Simulation summary

With HSE06 hybrid DFT, we obtain for monoclinic PuTa4S8 (space group C2/m) a computed band-gap energy of 0.0 eV. With r2SCAN meta-GGA, we obtain for monoclinic SrSc2F8 (space group C2/m) a frequency of the most intense Raman mode of 223 1/cm, an area percentage of the strongest Raman peak of 19, a scattering efficiency of the strongest Raman line of 16 ×10⁻⁹ per cm per sr, a summed Raman efficiency ΣS_i (all peaks) of 86 ×10⁻⁹ per cm per sr and an average electronic contribution to the dielectric constant of 2.63. With r2SCAN meta-GGA, we obtain for the 121Sb Mössbauer spectrum of MgRh2Sb (space group P4/mmm) a Sb Mössbauer shift δ (w.r.t. InSb) of 2.46 mm/s, a Sb quadrupole coupling constant of 0.43 mm/s, a Vzz(Sb) of -0.98 ×10²¹ V/m² and an EFG asymmetry (Sb) of 0.00. Calculations on cubic BaSrZrPdO6 (space group F-43m) with HSE06 hybrid DFT (remark: doubtful) yield a CBM effective mass of 0.39 m_0. Calculations on hexagonal Y3LiNiCuAl3 (space group P-6) with r2SCAN meta-GGA yield a computed band-gap energy of 0.0 eV. With HSE06 hybrid DFT, we obtain for La4YN4 (space group C2/m) a computed band-gap energy of 0.0 eV. With r2SCAN meta-GGA, we obtain for Ca3WO6 (space group P21/c) a cell volume per atom of 13 Å^3/atom. When it is measured, the volume is 12.91 Å³/atom (diffraction). With HSE06 hybrid DFT, we obtain for monoclinic CsAc(SO4)2 (space group P21/m) a computed Eg (direct) of 7.62 eV, a computed SOC-corrected band gap of 7.56 eV and a computed direct band gap with SOC of 7.62 eV.